{"formula": "Ni2MnO4", "sg": "Cmmm", "xc": "PBEsol, harmonic", "lowest optical phonon at Γ (negative if imaginary) by PBEsol [cm⁻¹]": 149, "highest phonon at Γ without the LO shift by PBEsol [cm⁻¹]": 587, "lowest phonon among the waves that double the cell (negative if imaginary) by PBEsol [cm⁻¹]": 70, "most imaginary phonon (negative, or 0 if there is none) by PBEsol [cm⁻¹]": 0, "top of the phonon spectrum by PBEsol [cm⁻¹]": 594, "mean phonon frequency by PBEsol [cm⁻¹]": 349}
{"formula": "cubic Cu₂TaW", "sg": "Fm3̄m", "xc": "PET-MAD-S 1.6 (machine-learned potential)", "lowest optical phonon at the zone centre (negative if imaginary) [cm⁻¹]": 133.5}
{"formula": "MgCN2", "sg": "C2/m", "xc": "DFT (PBEsol)", "lattice constant a [Å]": 5.639, "lattice constant b [Å]": 3.254, "lattice constant c [Å]": 5.084, "density [g/cm³]": 2.468, "mean distance to the nearest neighbour [Å]": 1.471, "mean distance from Mg to its 6 nearest neighbours [Å]": 2.192}
{"formula": "Ca2PbSnSe4", "sg": "Cmmm", "xc": "r²SCAN+rVV10", "volume [Å³ per atom]": 27.0}
{"formula": "rhombohedral AsSr₂", "sg": "R3̄m", "xc": "DFT (r2SCAN)", "formation energy [eV per atom]": -1.05}
{"formula": "Ni5Nb2O10", "sg": "Cmmm", "xc": "r²SCAN+U", "volume [Å³ per atom]": 11.3}
{"formula": "monoclinic CdCrO₇S", "sg": "P2₁", "xc": "DFT-LDA", "density [g/cm³]": 3.33}
{"formula": "monoclinic NbO₄Sb", "sg": "Cc", "xc": "the Wannier-Mott model (on r²SCAN's masses and permittivity)", "binding energy of the exciton by the Wannier-Mott model [eV]": 0.258, "radius of the exciton by the Wannier-Mott model [Å]": 4.9}
{"formula": "monoclinic LuNaO₂", "sg": "C2/c", "xc": "DFT (r2SCAN)", "binding energy of a hydrogen-like donor [meV]": 39.20, "orbital radius of a hydrogen-like donor [Å]": 13.1, "static permittivity that screens a point charge": 13.9}
{"formula": "orthorhombic As₂GeK₂", "sg": "Ibam", "xc": "Boltzmann equation in r²SCAN+rVV10", "mean lattice thermal conductivity at 300 K by the Boltzmann equation in r2SCAN [W/(m K)]": 1.49, "lattice thermal conductivity in its worst direction at 300 K by the Boltzmann equation in r2SCAN [W/(m K)]": 0.86, "ratio of the best direction's lattice thermal conductivity to the worst's at 300 K by the Boltzmann equation in r2SCAN": 2.89}
{"formula": "LiNbO3-type LiO₃Os", "xc": "DFT (PBE)", "calculated band gap [eV]": 0.00}
{"formula": "rhombohedral S₆ScTm₃", "sg": "R3̄", "xc": "DFT (r2SCAN)", "remark": "4f moments left out", "net magnetic moment [μB per atom]": 0.00}
{"formula": "rock-salt CaO", "observed": "longitudinal speed of sound = 8.118 km/s (rock salt, 298 K, Hill average of single-crystal constants, ultrasonic pulse), transverse speed of sound = 4.932 km/s (rock salt, 298 K, Hill average of single-crystal constants, ultrasonic pulse), Debye temperature = 673 K (rock salt, single crystal, 298 K, from elastic constants, Hill average from single-crystal constants)", "xc": "DFT (PBE)", "longitudinal speed of sound in a polycrystal [km/s]": 7.876, "transverse speed of sound in a polycrystal [km/s]": 4.743, "elastic Debye temperature [K]": 646.4}
{"formula": "NaScTi2O6", "sg": "Pmn21", "xc": "hybrid DFT (HSE06)", "calculated least direct gap [eV]": 4.24, "density [g/cm³]": 4.18, "energy above competing phases [meV/atom]": 36}
{"formula": "cubic Ir₄Na₃Sb₄", "sg": "I4̄3m", "xc": "DFT (PBE)", "density [g/cm³]": 8.51, "energy above competing phases [meV/atom]": 66, "cohesive energy [eV/atom]": 4.18, "states at Fermi level [per eV per atom]": 0.38}
{"formula": "monoclinic BeNaO₄P", "sg": "P2₁/c", "xc": "r²SCAN+rVV10", "remark": "without LO-TO splitting", "highest zone-center phonon frequency [cm⁻¹]": 1196}
{"formula": "HfO₄Zr", "sg": "P4̄m2", "xc": "DFT (r2SCAN)", "remark": "without LO-TO splitting", "highest zone-center phonon frequency [cm⁻¹]": 660}
{"formula": "Hg2GeSe4", "sg": "I-4", "xc": "r²SCAN+rVV10, with polar phonons by Feynman's polaron", "mass of the electrons' large polaron [mₑ]": 0.097}
{"formula": "cubic H₃MnNa", "sg": "Pm3̄m", "case": "-1.5% equibiaxial strain in (111)", "xc": "MS2", "remark": "not the ground state; doubtful: it includes the strain energy of another functional's geometry", "energy relative to the unstrained cell [meV/atom]": 3.848}
{"formula": "YMnFe2Co2", "sg": "Imm2", "xc": "DFT (r2SCAN)", "calculated band gap [eV]": 0.00}
{"formula": "CdSnCl4", "sg": "C2/m", "case": "sheet, 1 layer", "xc": "DFT-LDA", "cleavage energy [J/m²]": 0.16}
{"formula": "RuO2", "sg": "P42/mnm", "xc": "DFT-LDA", "density of states within about 0.2 eV of the Fermi level [states/eV per atom]": 0.560}
{"formula": "NaBiO2", "sg": "C2/c", "xc": "hybrid DFT (HSE06)", "calculated band gap [eV]": 1.88}
{"formula": "monoclinic AcF₇Hf", "sg": "P2₁/m", "xc": "DFT (r2SCAN)", "volume [Å³ per atom]": 13.7}
{"formula": "cubic BrK", "sg": "Fm3̄m", "case": "cell parameters taken from RbBr", "xc": "DFT (PBEsol)", "hole mass (harmonic mean over directions) [m_e]": 1.530}
{"formula": "chalcopyrite AgInTe₂", "observed": "formation enthalpy = -115.1 kJ/mol (powder, 298 K, solid-state EMF at 420-489 K)", "xc": "DFT (PBEsol)", "formation energy [eV per atom]": -0.22}
{"formula": "monoclinic As₃Ga₂In", "sg": "Cm", "case": "neutral missing gallium atom (v_Ga), periodic cell with 30 atoms", "xc": "DFT (PBE)", "calculated gap between filled and empty levels [eV]": 0.000}
{"formula": "M-type LuO₄Ta", "observed": "LuO4Ta (P2/c): volume = 11.92 Å³/atom (diffraction)", "xc": "hybrid DFT (HSE06)", "volume [Å³ per atom]": 11.9}
{"formula": "fluorite-type AuIn₂", "case": "at 2 GPa", "observed": "AuIn2 (Fm-3m) at ambient pressure: volume = 22.91 Å³/atom (diffraction)", "xc": "DFT (PBEsol)", "volume [Å³ per atom]": 22.6}
{"formula": "MgPb", "sg": "Pmma", "case": "-1% uniaxial strain along [010]", "xc": "DFT (PBEsol)", "lattice constant a [Å]": 5.362, "lattice constant b [Å]": 3.504, "lattice constant c [Å]": 5.364, "density [g/cm³]": 7.629, "mean distance to the nearest neighbour [Å]": 3.198, "shortest distance from Mg to its first shell of neighbours [Å]": 3.198}
{"formula": "Cu2ZnSiS4", "sg": "Pmn21", "case": "temperature: 300, bands: hse06, carriers: holes, doping: 19", "xc": "strained cells' levels (r²SCAN, without spin-orbit coupling)", "holes' deformation potential [eV]": 1.3}
{"formula": "Ba2N", "sg": "R-3m", "case": "+1% biaxial strain in the (0001) plane", "xc": "DFT (PBEsol)", "density of states within about 0.2 eV of the Fermi level [states/eV per atom]": 0.660, "mean Fermi velocity [10⁵ m/s]": 2.768, "Drude plasma energy (mean over directions) [eV]": 2.186, "Drude plasma energy (in the basal plane) [eV]": 2.563, "Drude plasma energy (along c) [eV]": 1.094, "resistivity times mean free path, ρλ (mean over directions) [10⁻¹⁶ Ω m²]": 30.43}